At the LDA level, defect chalcopyrite cadmium aluminum selenide (+1.6% biaxial strain in the (001) plane) shows a cell volume per atom of 24.8 Å³ per atom. As measured, unstrained CdAl2Se4 (I-4) has a volume of 25.20 Å³/atom (diffraction).
At the r2SCAN+rVV10 level, C24H26Cr in P-1 shows an E_above_hull of 122 meV/atom, a crystal binding energy relative to isolated atoms of 4.94 eV atom⁻¹ and a D_calc of 1.33 g/cm3.
According to r2SCAN+rVV10, CsKWS4 in P2_1/m has an E_f of -1.18 eV atom⁻¹.
At the r2SCAN+rVV10 level, Ba3Pt4Sb4 in Immm shows a L* of 73, an a* of 6, a color parameter b* of 7 and a chroma C* of 9.
At the r2SCAN+rVV10 level, Ba2CaBi2 in Ibam shows an average Bader volume per Ba atom of 34.0 Å³, an average Bader volume per Ca atom of 16.6 Å³ and an average Bader volume per Bi atom of 66.0 Å³.
At the HSE level, Rb5CuP2 in P6_3/mmc shows a calculated electronic band gap of 0.80 eV.
According to r²SCAN, ZnMnCrS4 in Imma has an elastic stiffness constant C11 of 144 GPa, an elastic stiffness constant C12 of 45.5 GPa, an elastic stiffness constant C13 of 77.0 GPa, an elastic stiffness constant C22 of 149 GPa, an elastic stiffness constant C23 of 78.0 GPa and an elastic stiffness constant C33 of 110 GPa.
At the r2SCAN with the coupling to phonons level, Zr3InN in Cmcm shows a γ (r2SCAN, with SOC correction if any) of 7.32 mJ/(mol K²).
At the r²SCAN level, YNbCo in Pbcm shows a total magnetic moment per atom of 0.00 Bohr magnetons per atom.
At the r²SCAN level, Ba4Nb3O12 in P6_3mc shows a Ba 5p electron count per atom (filled states) of 5.9, a mean energy of the filled barium 5p states measured from the Fermi level of -10.27 eV, a Nb 4d electron count per atom (filled states) of 2.6, a mean energy of the filled niobium 4d states measured from the Fermi level of -3.11 eV, an O 2p electron count per atom (filled states) of 5.0 and a mean energy of the filled oxygen 2p states measured from the Fermi level of -1.71 eV.
At the HSE level, a C–H defect pair (C_O–H_i) in monoclinic hafnium oxide shows a binding energy for (C_O-H_i)[+3] from C_O[+2] + H_i[+1] (positive if bound) of 1.06 eV, a binding energy for (C_O-H_i)[+1] from C_O[0] + H_i[+1] (positive if bound) of 1.84 eV, a binding energy for (C_O-H_i)[−1] from C_O[−2] + H_i[+1] (positive if bound) of 1.92 eV and a binding energy for (C_O-H_i)[−3] from C_O[−2] + H_i[−1] (positive if bound) of -0.19 eV.
At the r2SCAN+rVV10 level, R-3m YOF(0001) on R-3c TeO3(0001) shows an interface separation energy of 0.63 J/m2, a shortest interatomic distance across the interface of 1.90 Å and an interfacial dipole of -1.34 eV.
At the r²SCAN level, YFeSb2 in P4/nmm shows an Y 4d electron count per atom (filled states) of 2.2, a mean energy of the filled yttrium 4d states measured from the Fermi level of -2.76 eV, a Fe 3d electron count per atom (filled states) of 6.7, a mean energy of the filled iron 3d states measured from the Fermi level of -2.91 eV, a Sb 5s electron count per atom (filled states) of 1.6 and a mean energy of the filled antimony 5s states measured from the Fermi level of -9.81 eV.
According to r2SCAN+U, Na2TlCeBr6 in R3 has a cell volume per atom of 34.6 Å³ per atom.
According to r2SCAN+rVV10, amorphous As34S34Se32 (remark: a learned potential made the glass) has a material density of 3.680 g/cm3, a Young's modulus of 14.188 GPa, an average number of nearest neighbors per atom of 2.340, an average bond length d_avg of 2.334 Å and a formation energy per atom (E_form) of -0.032 eV atom⁻¹.
At the r²SCAN level, WCr4Ru in F-43m shows an absorption cross section per unit volume of a small sphere in water from 400 to 700 nm of 9.2 μm²/μm³ and an absorption cross section per unit volume of a small sphere in water from 700 to 1350 nm of 2.4 μm²/μm³.